Ca₂MgO₂Br₂ [I4/mmm, #139] | r2SCAN+rVV10 shifted to the HSE06 gap | refractive index at long wavelengths 1.85 | electronic permittivity 3.41 | refractive index at 589 nm 1.88 | birefringence at long wavelengths 0.027 | birefringence at 589 nm 0.030 | Abbe number 41
TlCu₂AsBr₆ [R3̄, #148] | r2SCAN+rVV10 shifted to the HSE06 gap | refractive index at long wavelengths 2.38 | electronic permittivity 5.65 | refractive index at 589 nm 2.69 | birefringence at long wavelengths 0.216 | birefringence at 589 nm 0.358 | onset of direct absorption at 1 per μm 2.58 eV
VFeBeAl [F-43m] | r2SCAN shifted to the HSE06 gap | refractive index at long wavelengths 6.12 | electronic permittivity 37.5 | refractive index at 589 nm 3.81 | onset of direct absorption at 1 per μm 1.00 eV | computed onset above band gap 0.27 eV | onset of direct absorption at 10 per μm 1.04 eV
Yb₂(SeO₄)₃ [P2₁/c, #14] | r2SCAN shifted to the HSE06 gap | refractive index at long wavelengths 1.57 | electronic permittivity 2.48 | refractive index at 589 nm 1.59 | birefringence at long wavelengths 0.001 | birefringence at 589 nm 0.001 | Abbe number 70
Zn₂Ti₃O₈ [R3̄m, #166] | r2SCAN shifted to the HSE06 gap | refractive index at long wavelengths 2.22 | electronic permittivity 4.92 | refractive index at 589 nm 2.30 | birefringence at long wavelengths 0.238 | birefringence at 589 nm 0.268 | Abbe number 19
C₁₄H₁₀CuN₂O₁₁Sr [P1̄, #2] | r2SCAN+rVV10 shifted to the HSE06 gap | refractive index at long wavelengths 1.80 | electronic permittivity 3.24 | refractive index at 589 nm 1.85 | birefringence at long wavelengths 0.413 | birefringence at 589 nm 0.468 | Abbe number 22
CuMg2InSe4 [Cm] | r2SCAN+rVV10 shifted to the HSE06 gap | refractive index at long wavelengths 2.53 | electronic permittivity 6.38 | refractive index at 589 nm 2.51 | birefringence at long wavelengths 0.249 | birefringence at 589 nm 0.304 | onset of direct absorption at 1 per μm 1.06 eV
rhombohedral B₄C [R3̄m, #166] | r2SCAN shifted to the HSE06 gap | refractive index at long wavelengths 2.74 | electronic permittivity 7.50 | refractive index at 589 nm 2.90 | birefringence at long wavelengths 0.306 | birefringence at 589 nm 0.353 | onset of direct absorption at 1 per μm 2.74 eV; vs expt.: refractive index 3.19 (at 18500 nm)
K₅BrO₆ [C2/m, #12] | r2SCAN shifted to the HSE06 gap | refractive index at long wavelengths 1.72 | electronic permittivity 2.94 | refractive index at 589 nm 1.76 | birefringence at long wavelengths 0.020 | birefringence at 589 nm 0.025 | onset of direct absorption at 1 per μm 3.24 eV
BaHo₂ZnO₅ [Pnma, #62] | r2SCAN shifted to the HSE06 gap | refractive index at long wavelengths 1.98 | electronic permittivity 3.93 | refractive index at 589 nm 2.02 | birefringence at long wavelengths 0.016 | birefringence at 589 nm 0.018 | Abbe number 43
RbFeMo₂O₈ [P3̄m1, #164] | r2SCAN+U shifted to the HSE06 gap | refractive index at long wavelengths 1.90 | electronic permittivity 3.60 | refractive index at 589 nm 1.96 | birefringence at long wavelengths 0.015 | birefringence at 589 nm 0.011 | Abbe number 21; vs expt.: electronic permittivity 4.01 (single crystal, in the basal plane, FTIR reflectivity)
C₁₃H₁₀N₄ [Cc, #9] | r2SCAN+rVV10 shifted to the HSE06 gap | refractive index at long wavelengths 2.14 | electronic permittivity 4.57 | birefringence at long wavelengths 1.282 | birefringence at 589 nm 4.838 | onset of direct absorption at 1 per μm 2.10 eV | computed onset above band gap 0.12 eV
CsPuH₂Br₈ [P1̄, #2] | r2SCAN+rVV10 shifted to the HSE06 gap | refractive index at long wavelengths 2.07 | electronic permittivity 4.28 | refractive index at 589 nm 2.03 | birefringence at long wavelengths 0.102 | birefringence at 589 nm 0.108 | onset of direct absorption at 1 per μm 1.67 eV
C11H20Cl3NO3 [P21] | r2SCAN+rVV10 shifted to the HSE06 gap | refractive index at long wavelengths 1.60 | electronic permittivity 2.56 | refractive index at 589 nm 1.61 | birefringence at long wavelengths 0.037 | birefringence at 589 nm 0.039 | Abbe number 62
C₃₂H₃₀Cl₄N₄O₄ [P1̄, #2] | r2SCAN+rVV10 shifted to the HSE06 gap | refractive index at long wavelengths 1.72 | electronic permittivity 2.97 | refractive index at 589 nm 1.76 | birefringence at long wavelengths 0.168 | birefringence at 589 nm 0.187 | Abbe number 28
NaNpO2(CO3) [Pmn21] | r2SCAN shifted to the HSE06 gap | refractive index at long wavelengths 1.67 | electronic permittivity 2.80 | refractive index at 589 nm 1.69 | birefringence at long wavelengths 0.163 | birefringence at 589 nm 0.169 | Abbe number 57
Sr₇NbSi₂N₉ [P2₁/m, #11] | r2SCAN shifted to the HSE06 gap | refractive index at long wavelengths 2.26 | electronic permittivity 5.12 | refractive index at 589 nm 2.39 | birefringence at long wavelengths 0.074 | birefringence at 589 nm 0.129 | onset of direct absorption at 1 per μm 2.73 eV
C8H9F8N4NiP [P4/nmm] | r2SCAN+rVV10 shifted to the HSE06 gap | refractive index at long wavelengths 1.65 | electronic permittivity 2.71 | refractive index at 589 nm 1.68 | birefringence at long wavelengths 0.078 | birefringence at 589 nm 0.082 | Abbe number 29
Ge₅Si₁₁ [P1, #1] | r2SCAN shifted to the HSE06 gap | refractive index at long wavelengths 3.44 | electronic permittivity 11.8 | refractive index at 589 nm 3.97 | birefringence at long wavelengths 0.007 | birefringence at 589 nm 0.015 | onset of direct absorption at 1 per μm 2.42 eV
AuGaBrCl₃ [P1, #1] | r2SCAN+rVV10 shifted to the HSE06 gap | refractive index at long wavelengths 1.85 | electronic permittivity 3.41 | refractive index at 589 nm 1.89 | birefringence at long wavelengths 0.156 | birefringence at 589 nm 0.164 | Abbe number 32
Na₂Tb₂ZrSe₆ [C2/m, #12] | r2SCAN+rVV10 shifted to the HSE06 gap | refractive index at long wavelengths 2.53 | electronic permittivity 6.42 | refractive index at 589 nm 2.83 | birefringence at long wavelengths 0.244 | birefringence at 589 nm 0.388 | onset of direct absorption at 1 per μm 2.77 eV
NaLi2TiF8 [P2/m] | r2SCAN shifted to the HSE06 gap | refractive index at long wavelengths 1.50 | electronic permittivity 2.26 | refractive index at 589 nm 1.52 | birefringence at long wavelengths 0.143 | birefringence at 589 nm 0.164 | Abbe number 37
Sr₂La₆Cu₃IrO₁₆ [C2/m, #12] | r2SCAN shifted to the HSE06 gap | refractive index at long wavelengths 2.33 | electronic permittivity 5.45 | refractive index at 589 nm 2.70 | birefringence at long wavelengths 0.290 | birefringence at 589 nm 0.701 | onset of direct absorption at 1 per μm 1.99 eV
Ca3As2P [P-62m] | r2SCAN+rVV10 shifted to the HSE06 gap | refractive index at long wavelengths 2.93 | electronic permittivity 8.57 | refractive index at 589 nm 3.69 | birefringence at long wavelengths 1.006 | birefringence at 589 nm 2.076 | onset of direct absorption at 1 per μm 1.85 eV
La₄O₄BrCl₃ [P4mm, #99] | r2SCAN shifted to the HSE06 gap | refractive index at long wavelengths 1.98 | electronic permittivity 3.91 | refractive index at 589 nm 2.01 | birefringence at long wavelengths 0.034 | birefringence at 589 nm 0.035 | Abbe number 42
Ta₂Pt₃S₈ [Pbam, #55] | r2SCAN shifted to the HSE06 gap | refractive index at long wavelengths 3.28 | electronic permittivity 10.8 | refractive index at 589 nm 3.47 | birefringence at long wavelengths 0.160 | birefringence at 589 nm 0.906 | onset of direct absorption at 1 per μm 1.47 eV
Ni2HTeO6 [P1] | r2SCAN+U shifted to the HSE06 gap | refractive index at long wavelengths 2.22 | electronic permittivity 4.93 | refractive index at 589 nm 2.73 | birefringence at long wavelengths 0.454 | birefringence at 589 nm 1.249 | onset of direct absorption at 1 per μm 2.14 eV
Pb₂TeS [R3̄m, #166] | r2SCAN+rVV10 shifted to the HSE06 gap | refractive index at long wavelengths 4.18 | electronic permittivity 17.5 | refractive index at 589 nm 6.02 | birefringence at long wavelengths 0.034 | birefringence at 589 nm 0.429 | onset of direct absorption at 1 per μm 1.24 eV
C₁₂H₈Cl₃NO₂S [P1̄, #2] | r2SCAN+rVV10 shifted to the HSE06 gap | refractive index at long wavelengths 1.79 | electronic permittivity 3.22 | refractive index at 589 nm 1.84 | birefringence at long wavelengths 0.225 | birefringence at 589 nm 0.255 | Abbe number 23
Rb₆ZnBr₈ [R3̄, #148] | r2SCAN+rVV10 shifted to the HSE06 gap | refractive index at long wavelengths 1.70 | electronic permittivity 2.88 | refractive index at 589 nm 1.73 | birefringence at long wavelengths 0.001 | birefringence at 589 nm 0.001 | Abbe number 33
Na₂EuIO₆ [P2₁/c, #14] | r2SCAN shifted to the HSE06 gap | refractive index at long wavelengths 1.81 | electronic permittivity 3.28 | refractive index at 589 nm 1.86 | birefringence at long wavelengths 0.040 | birefringence at 589 nm 0.054 | Abbe number 19
Ac₂FeCrO₆ [P4/mmm, #123] | r2SCAN+U shifted to the HSE06 gap | refractive index at long wavelengths 2.20 | electronic permittivity 4.84 | refractive index at 589 nm 2.27 | birefringence at long wavelengths 0.014 | birefringence at 589 nm 0.026 | Abbe number 23